Calculated properties

Compound & Space group & Case & measured & Method & Remark & Result \\
\hline
Ag2HfIn & Fm-3m & - & - & r2SCAN & - & distance between the nearest silver and hafnium atoms 2.91 Å; distance between the nearest silver and indium atoms 2.91 Å \\
Pt$_5$Sb$_2$ & Cmcm & - & - & r2SCAN & - & unscreened intraband plasma energy 3.54 eV; minimum unscreened ħω_p over polarizations 2.78 eV; lowest plasmon energy ħω_pl 19.12 eV; localized surface plasmon resonance quality factor −ε$_1$/ε$_2$ at 633 nm 0.15; solar-weighted absorptance of an optically thick sample 38 %; visible light transmission (VLT) through a 10 nm film 22 % \\
La4Cu2O & I4/mmm & (114) surface & - & r2SCAN & - & vacuum work function 2.42 eV \\
HfRhPdAu & Pmmm & - & - & r2SCAN & - & lightness in the CIE L*a*b* color space 82; a* (CIELAB colour) -1; CIE b* -3; chroma in the CIE L*a*b* colour space 3 \\
CuSbF$_6$ & R-3 & - & - & HSE06+D3(BJ) & - & max. atomic spin moment m$_s$ 0.001 μ_B \\
MgRuGa & Pmmm & - & - & PBEsol & - & lowest q = 0 optical phonon frequency ν$_{opt}$ (minus sign if imaginary) 143.6 1/cm \\
hcp Ti & - & +2% uniaxial strain along [0001] & unstrained Ti (P63/mmc): resistivity = 45.35 μΩ cm (single crystal, in the basal plane, 273 K), resistivity = 48 μΩ cm (single crystal, along c, 273 K), electron–phonon coupling constant = 0.38 (empirical, from tunnelling, Tc and specific heat) & PBEsol & - & phonon-induced electrical resistivity parallel to the basal plane at 300 K 48.03 μΩ-cm; phonon contribution to the c-axis resistivity at 300 K 43.93 μΩ-cm; λ$_{ep}$ 0.540; mean free path l$_e$ of conduction electrons at 300 K 2.821 nm \\
(110) Ni$_3$CdN surface & Pm-3m & terminated by NiCdN over 2 Ni & - & r2SCAN & - & vacuum work function 4.14 eV \\
α-FeSO4 & Cmcm & - & - & r²SCAN+U & - & ⟨q$_{Bader}$⟩(Fe) 1.58 e; ⟨q$_{Bader}$⟩(S) 4.10 e; ⟨q$_{Bader}$⟩(O) -1.42 e \\
Ta7Ge & Pm-3 & on the lattice of V7Ge & - & HSE06 & - & D(E) averaged from about 0.2 eV below to about 0.2 eV above E$_F$ 0.620 states/eV per atom; Voigt–Reuss–Hill shear modulus 176.5 GPa; VRH-averaged elastic modulus E 479.0 GPa; elastic stiffness coefficient c$_{11}$ 827.8 GPa; elastic stiffness coefficient c$_{12}$ 422.2 GPa; elastic stiffness coefficient c$_{44}$ 160.9 GPa \\
Co$_8$Pt$_3$ & C2/m & - & - & r2SCAN & - & calculated electronic band gap E$_g$ with SOC included 0.00 eV \\
Ba$_3$U$_2$PuS$_9$ & C2/m & - & - & r²SCAN+rVV10 & - & magnitude of m$_s$(U) with SOC 1.44 μ_B; magnitude of m$_s$(Pu) with SOC 4.26 μ_B; total spin moment (SOC included) 7.57 μB per formula unit \\
ZrSn2O6 & Pbcn & - & - & r2SCAN & - & incompressibility 189 GPa \\
Sc$_3$Ga$_5$O$_{12}$ & Ia-3d & - & - & r²SCAN with HSE06 band edges & - & n-type doping limit (E$_{CBM}$ − E$_F$) 0.93 eV \\
Gd$_2$PuO$_6$ & Immm & - & - & r²SCAN+U & - & zz component of the Gd electric-field-gradient tensor in its principal axis system 5.46 ×10²¹ V/m²; Gd-site field-gradient asymmetry parameter 0.36; magnitude of the Gd quadrupole coupling constant 168 MHz; highest zero-field quadrupole resonance frequency of the Gd nuclei 85.7 MHz \\
chalcopyrite AgInS$_2$ & I-42d & - & - & optB88-vdW & - & E$_f$ -0.46 eV/atom \\
interface between Tl(0001) and MnP-type NiSi(111) & - & - & - & r²SCAN+rVV10 & - & work of separation W$_{sep}$ 1.47 J/m^2; W$_{ad}$ (capped at 2γ_metal) 0.94 J/m^2; Young's contact angle 0 degrees; interface distance d$_{int}$ 1.87 Å \\
InGaAlSb$_3$ & Cm & +1.5% uniaxial strain along [001] & - & WC & doubtful: the gap is so narrow that the bands may be crossed or inverted & calculated band gap 0.13 eV \\
C$_{12}$H$_{14}$Br$_2$N$_2$PdS & P-1 & - & - & r²SCAN+rVV10 & - & zz component of the S electric-field-gradient tensor in its principal axis system -19.4 ×10²¹ V/m²; S-site field-gradient asymmetry parameter 0.57; magnitude of the S quadrupole coupling constant 32.6 MHz; highest zero-field quadrupole resonance frequency of the S nuclei 17.2 MHz \\
ZnGa$_2$Se$_2$S$_2$ & P1 & - & - & r2SCAN & signs depend on the cell's orientation & purely electronic Pockels coefficient r52 2.61 pm/V; purely electronic Pockels coefficient r41 2.58 pm/V; purely electronic Pockels coefficient r63 2.67 pm/V; purely electronic Pockels coefficient r43 0.42 pm/V; purely electronic Pockels coefficient r32 0.39 pm/V; purely electronic Pockels coefficient r22 0.25 pm/V \\
CdSb$_2$ & I4$_1$22 & - & - & r²SCAN+rVV10 shifted to the HSE06 gap & - & calculated onset–gap separation (E$_{onset}$ − E$_{gap}$) 0.45 eV; optical absorption edge at 10 μm⁻¹ (direct transitions only) 1.51 eV; α$_{dir}$(589 nm) 40 per μm; theoretical maximum power conversion efficiency of a 0.5 μm thick solar cell from direct absorption 7.9 % \\
delafossite CuTaN$_2$ & R-3m & - & - & r²SCAN + spin-orbit coupling & The undoped crystal's own electrons and holes change the coefficient by 10 μV/K or more up to 10¹⁸ per cm³ at 600 K and up to 10¹⁹ at 900 K, and the second set's often at heavier doping and lower temperature too. Those values hang on the gap, and on giving electrons and holes the same relaxation time. r2SCAN usually makes a gap too narrow. HSE06 gives these bands a gap of 1.45 eV & intrinsic Seebeck coefficient along the a axis at 600 K -47 μV/K; intrinsic Seebeck coefficient along the a axis at 900 K -105 μV/K; Seebeck tensor component S$_{cc}$ at 600 K without doping -108 μV/K; Seebeck tensor component S$_{cc}$ at 900 K without doping -74 μV/K \\
TiMnRhSn & F-43m & on the lattice of TiMnRhGe & - & optB88-vdW & without LO-TO splitting & maximum zone-center phonon frequency (no LO-TO splitting) 283 1/cm \\
Ti$_6$Ru$_5$Ir & Immm & - & - & r2SCAN & - & real dielectric function ε$_1$(633 nm) 22; imaginary part of the dielectric constant at a wavelength of 633 nm 37 \\